Simulation summary

Mn2CoBi3S6 [C2/m, #12]; hybrid DFT (HSE06); theoretical band gap: 0.00 eV
SmBiO2Br2 [P4mm, #99]; r2SCAN+rVV10 (remark: 4f levels left out); theoretical band gap: 2.71 eV
NaPa2WO8 [Cmmm]; hybrid DFT (HSE06); theoretical band gap: 1.16 eV
Al3In2N5 [Immm, #71], at the lattice parameters of Sc3In2N5; optB88-vdW; theoretical band gap: 0.80 eV
MgLiVO4 [Cmcm, #63]; hybrid DFT (HSE06); theoretical band gap: 5.23 eV [lab value: band gap = 3.43 eV (powder, UV-Vis diffuse reflectance)]
Gd2Y2O4TeF2 [I4/mmm, #139]; hybrid DFT (HSE06); theoretical band gap: 2.05 eV
SiO2 [C222_1, #20]; DFT (r2SCAN); theoretical band gap: 6.33 eV [lab value: SiO2 (phase not stated): band gap = 9.0 eV (indirect)]
gray As [R-3m]; r2SCAN0 (remark: it relaxed far from the starting structure); theoretical band gap: 1.89 eV [lab value: As (amorphous): band gap = 1.18 eV (300 K)]
BaAgBiTe3 [P2_1/m, #11]; ωB97X; theoretical band gap: 5.51 eV
Ti3WPd2 [Cmmm]; HSE12s+SOC; theoretical band gap: 0.00 eV
Rb4PaNp3S8 [R-3m, #166]; hybrid DFT (HSE06); theoretical band gap: 0.00 eV
ScCdAlO4 [R3m]; DFT (PBEsol); theoretical band gap: 2.15 eV
RbK3Np2Te6 [C2/m, #12]; r2SCAN+rVV10; theoretical band gap: 0.52 eV
La2MnSbO7 [Imma, #74]; r2SCAN+U; theoretical band gap: 0.20 eV
Mn2CoGe [P4/mmm, #123], -1.5% isotropic strain within the (001) plane; hybrid DFT (HSE06) (remark: doubtful: it relaxed to a cell whose proportions differ from the given one's by over 8%); theoretical band gap: 0.00 eV
CuAg14Zn [Amm2]; DFT (r2SCAN); theoretical band gap: 0.00 eV
Au5InP [P4/mmm, #123]; HSE12+SOC; theoretical band gap: 0.00 eV
TiNb3O6 [R-3, #148]; HSE06 with spin-orbit coupling; theoretical band gap: 1.35 eV
FrTmHgSe3 [Cmcm]; hybrid DFT (HSE06) (remark: 4f levels left out); theoretical band gap: 2.25 eV
B11 TiAu [P4/nmm], +3.38% shear strain between [110] and [001]; HSE12; theoretical band gap: 0.00 eV
NaLi2ZnF6 [C2/c, #15]; hybrid DFT (HSE06); theoretical band gap: 1.28 eV
CuAu-type InGaP2, +1% strain along [001], no Poisson relaxation; TASK; theoretical band gap: 1.99 eV [lab value: unstrained Ga0.5In0.5P (alloy, F-43m): band gap = 1.98 eV]
Cd2FeHgTe4 [Pmm2, #25], +1.5% uniaxial deformation along [010]; HISS; theoretical band gap: 1.80 eV
Li2SiS3 [Imm2, #44]; RS-DDH; theoretical band gap: 3.30 eV
Rb2HfCl4F2 [C2/m, #12]; hybrid DFT (HSE06); theoretical band gap: 5.69 eV
V6Au, (10-10) slab, ~10 Å slab cut parallel to {541} of the cubic parent structure, with Nb occupying the outermost V sites; hybrid DFT (HSE06); theoretical band gap: 0.00 eV
KAgHgS2 [P1]; hybrid DFT (HSE06); theoretical band gap: 1.55 eV
Ac4Se3STe2 [Cm, #8]; DFT (PBEsol); theoretical band gap: 1.85 eV
Si5C2Ge3 [R3m, #160], under 4 GPa pressure; optB86b-vdW; theoretical band gap: 0.00 eV
Li4CuTaO6 [C2]; DFT (r2SCAN); theoretical band gap: 1.51 eV
(NH4)2TiF6 [P-3m1, #164]; hybrid DFT (HSE06); theoretical band gap: 7.14 eV
LaAgMo2O8 [I-4]; HSE12s; theoretical band gap: 4.18 eV